First-principles data

With DFT-HSE06, we obtain for LiH (Fm-3m) (remark: of the electrons alone, at long wavelengths) a refractive index of 2.00 and a birefringence of 0.000. As measured, LiH (Fm-3m) has a refractive index of 1.9847 (at 589.2 nm, 298 K, prism refraction). With HSE06+D3, we obtain for scheelite-type PbWO4 (remark: D3 may have made this false; of the electrons alone, at long wavelengths) a refractive index of 2.10 and a birefringence of 0.0568. As measured, it has a refractive index of 2.3 (single crystal) and a size of the birefringence of 0.08 (stolzite, at 589 nm). With HSEsol, we obtain for chalcopyrite ZnGeP2 (I-42d) (remark: of the electrons alone, at long wavelengths) a refractive index of 3.12 and a birefringence of 0.0310. In experiments on it, the refractive index is 3.09 (chalcopyrite) and the size of the birefringence is 0.04 (at 10600 nm). Calculations on orthorhombic GeS (Pnma) (at the r2SCAN+rVV10 geometry) with DFT-HSE06 (remark: on the structure from r²SCAN+rVV10, of the electrons alone, at long wavelengths) yield a refractive index of 3.19 and a birefringence of 0.137. When it is measured, the refractive index is 3.48 (at 589 nm). With HSE06, on the structure from r²SCAN+U, of the electrons alone, at long wavelengths, we obtain for Na2CuTiO4 (P-1) a refractive index of 1.981 and a birefringence of 0.435. With RPBE, we obtain for galena (PbS) (remark: of the electrons alone, at long wavelengths) a refractive index of 3.76 and a birefringence of 0.000. As measured, PbS (Fm-3m) has a refractive index of 3.91 (average index).